First-principles data

Measurements on MgWO4 (P2/c) find a volume of 10.98 Å³/atom (diffraction).
Q: What does r²SCAN+U give for wolframite-type MgWO4 (P2/c)?
A: The average volume per atom is 11 Å^3/atom.

Task: estimate the r²SCAN+rVV10 result for rhombohedral Y3La5As8 (R-3m).
Answer: average volume per atom 28 Å^3/atom

Task: estimate the r²SCAN+rVV10 result for rhombohedral AgSb6Te10 (R-3m).
Answer: average volume per atom 32 Å^3/atom

Q: What does r²SCAN+U give for CoFeIn2GaO7 (P63mc)?
A: The average volume per atom is 12 Å^3/atom.